AmBi<sub>6</sub>O<sub>12</sub> [R-3, rhombohedral]
functional: r²SCAN
hole effective mass in the ab plane: 2.1 m_0
c-axis hole effective mass: 3.2 m_0

Au<sub>2</sub>PdSrGe [Imm2, orthorhombic]
functional: r²SCAN
plasma energy: 4.97 eV
Fermi-surface rms average of v<sub>F</sub>: 7.11 ×10⁵ m/s
product of resistivity and mean free path: 14.8 ×10⁻¹⁶ Ω m²
lowest plasma frequency ω<sub>p</sub>: 4.57 eV
largest intraband plasma frequency: 5.21 eV
figure of merit ρλ along the optimal transport axis: 13.6 ×10⁻¹⁶ Ω m²

BaSeF<sub>6</sub>(10-10) surface [R-3m, rhombohedral], F termination above 2 F and BaSe
functional: r²SCAN
shift of the outer F atoms toward the vacuum, relative to the slab midplane: -0.10 Å

CuSrO<sub>2</sub> [Cmcm, orthorhombic]
functional: HISS
remark: doubtful
calculated bandgap: 1.5 eV
lab value: optical gap = 1.42 eV (roughly, for light polarised along the Cu–O chains, at 300 K, by optical absorption and photoreflectance, on a single crystal)

KHoBeF6 [P21/m]
functional: r²SCAN
average Bader volume per K atom: 18.9 Å^3
average Bader volume per Ho atom: 12.0 Å^3
average Bader volume per Be atom: 1.3 Å^3
average Bader volume per F atom: 14.0 Å^3

SnCdSe2 [P63mc]
functional: SevenNet-0 (machine-learned potential)
remark: doubtful: it includes the strain energy of another functional's geometry
formation energy from the elements: -0.3 eV atom⁻¹

Sc2Pt on AlGaAs2(001)
functional: r2SCAN with HSE06 band edges
remark: this method failed its lab check
Φ<sub>Bn</sub>: 0.62 eV
Φ<sub>Bp</sub>: 1.12 eV

FeTi<sub>2</sub>O<sub>10</sub>P<sub>2</sub> [P2<sub>1</sub>/c, monoclinic], at 300 kelvin
functional: r2SCAN+U
grain-interior phonon thermal conductivity parallel to a at 100 nm grain size: 3.0 W/(m K)
b-axis κ<sub>ph</sub> within one 100 nm crystallite: 3.0 W/(m K)
c-axis lattice thermal conductivity of a single 100 nm grain: 2.6 W/(m K)

full-Heusler BiPd<sub>2</sub>Y, hole carriers
functional: r2SCAN + spin-orbit coupling
remark: The undoped crystal's own electrons and holes change the coefficient by 10 μV/K or more up to 10²¹ per cm³ at 300 K, up to 10²¹ at 600 K and up to 10²¹ at 900 K, and the second set's often at heavier doping and lower temperature too. Those values hang on the overlap, and on giving electrons and holes the same relaxation time. HSE06 gives these bands no gap
S at carrier concentration 1e+18 cm⁻³ and T = 900 K: 2 μV K⁻¹
S at carrier concentration 1e+19 cm⁻³ and T = 900 K: 2 μV K⁻¹
S at carrier concentration 1e+20 cm⁻³ and T = 900 K: 4 μV K⁻¹
S at carrier concentration 1e+21 cm⁻³ and T = 900 K: 18 μV K⁻¹

lithium triniobate [P2<sub>1</sub>/c, monoclinic]
functional: RPBE
electronic dielectric constant: 5.30

wollastonite-1A (calcium metasilicate), N-on-O substitution (N<sub>O</sub>), Wyckoff site 2i, x = 0.27, y = 0.32, z = 0.28
functional: r2SCAN with HSE06 band edges
(+2/+1) charge transition level above the VBM: 0.69 eV
(+2/+1) charge transition level below the CBM: 5.97 eV
(+1/0) charge transition level above the VBM: 1.20 eV
(+1/0) charge transition level below the CBM: 5.46 eV
(0/−1) charge transition level above the VBM: 2.84 eV
(0/−1) charge transition level below the CBM: 3.83 eV

CoNiSi4 [R-3m]
functional: r²SCAN
ρ: 5.04 g/cm^3
E<sub>hull</sub> (compound itself excluded from the hull): -11 meV/atom
cohesive energy: 5.09 eV atom⁻¹
D(E<sub>F</sub>): 0.17 per eV per atom

ZrHTeCl [R3m]
functional: r2SCAN + spin-orbit coupling
valence-band spin splitting: 160 meV
CB spin splitting: 51 meV

CrSO4 [Cmcm]
functional: r2SCAN+U
formation energy from the elements: -1.7 eV atom⁻¹

IrPdLaGe<sub>2</sub> [I-4m2, tetragonal]
functional: SevenNet-0 (machine-learned potential)
wavenumber of the lowest-lying optical phonon at the Brillouin zone centre (negative if imaginary): 41.79 cm-1

Ru<sub>3</sub>Tm<sub>2</sub>Ge<sub>5</sub> [Ibam, orthorhombic]
functional: r²SCAN
imaginary part of the dielectric constant due to interband transitions at 3 eV: 16
imaginary part of the dielectric constant due to interband transitions at 5 eV: 12

Sb_Si at the NiSi<sub>2</sub>(001)/Si(001) interface, 1.69×10¹⁴ atoms/cm²
functional: r²SCAN
remark: an idealized interface; this method failed its lab check
segregation energy relative to bulk silicon: -0.21 eV
E<sub>seg</sub> (relative to bulk NiSi<sub>2</sub>): -1.23 eV
partitioning energy (bulk NiSi<sub>2</sub> minus bulk Si): 1.02 eV

HfIn<sub>2</sub>O<sub>5</sub> [Pnma, orthorhombic]
functional: r²SCAN
density-of-states mass of conduction electrons: 0.27 m_0
effective density of states in the conduction band at 300 K: 3.6e+18 cm^-3
ΔE to next CB: 0.86 eV
hole eff. mass: 4.2 m_0
density-of-states mass m<sub>d</sub>* for holes: 10 m_0
valence-band effective DOS at 300 K: 8e+20 cm^-3

AlNiPdHf [F-43m, cubic]
functional: MACE-MPA-0 (machine-learned potential)
atomic volume: 15 Å³ per atom

LuSbO4 [Cmmm], on the lattice of ScSbO4
functional: Hartree-Fock
calculated E<sub>g</sub> (direct): 12.71 eV

HfAgCsTe<sub>3</sub> [P2<sub>1</sub>/m, monoclinic], Ag-site vacancy (V<sub>Ag</sub>)
functional: r2SCAN+rVV10 with HSE06 band edges
(0/−1) charge transition level above the VBM: 0.03 eV
(0/−1) charge transition level below the CBM: 0.74 eV

VWSTe<sub>3</sub> [P3m1, trigonal], lattice fixed to that of WMoSTe<sub>3</sub>
functional: r2SCAN+rVV10
net magnetic moment μ: 0.2 Bohr magnetons per atom

C<sub>30</sub>H<sub>28</sub>O<sub>4</sub>S<sub>4</sub> [P-1, triclinic]
functional: r2SCAN+rVV10
calculated direct band gap: 3.19 eV

GaZnAgS<sub>3</sub> [Cm, monoclinic]
functional: HSE06 with spin-orbit coupling where it matters, at 300 K
electron density-of-states effective mass (HSE06): 0.21 m_0

Sr2Ag [C2/m]
functional: PBEsol
θ<sub>D</sub>^el: 155.0 K

BaHgCu2P2 [P-3m1]
functional: HSE06
N(E) within ~0.2 eV of E<sub>F</sub>: 0.106 states/eV per atom

Cd<sub>4</sub>SeS<sub>3</sub> [Pmn2<sub>1</sub>, orthorhombic]
functional: r2SCAN+rVV10 and r2SCAN
maximum longitudinal piezoelectric modulus e: 0.45 C m⁻²
longitudinal piezoelectric d constant maximised over direction: 10.3 pC/N
max. shear d coefficient: 15.5 pC/N
magnitude of the hydrostatic piezoelectric coefficient d<sub>h</sub>: 0.4 pC/N
maximum longitudinal piezoelectric voltage coefficient: 114 mV m/N
highest electromechanical coupling constant K² (thickness mode): 2.6 %

IrTiGe [P-6m2, hexagonal]
functional: LDA
remark: without LO-TO splitting
highest-frequency Γ mode without LO–TO splitting: 272 cm-1

AgCoCrF6 [P-31c]
functional: r2SCAN+U and HSE06
ε<sub>s</sub>: 5

Be<sub>2</sub>TeSe [I-42d, tetragonal], Se-site vacancy (V<sub>Se</sub>), at the allowed chemical potentials that minimize its formation energy
functional: r2SCAN with HSE06 band edges
energy of defect formation with the Fermi level at the gap centre: 3.33 eV

C12H14I2N2O8 [P-1]
functional: r2SCAN+rVV10
zz component of the N electric-field-gradient tensor in its principal axis system: -2.16 ×10²¹ V/m²
EFG asymmetry parameter η at the N site: 0.21
magnitude of C<sub>Q</sub>(N): 1.07 MHz
highest N NQR frequency: 0.857 MHz
zz component of the I electric-field-gradient tensor in its principal axis system: 0.85 ×10²¹ V/m²
EFG asymmetry parameter η at the I site: 0.88

PtPd<sub>2</sub>TcO<sub>6</sub> [Cmmm, orthorhombic]
functional: r²SCAN
N(E) within ~0.2 eV of E<sub>F</sub>: 0.571 states/eV per atom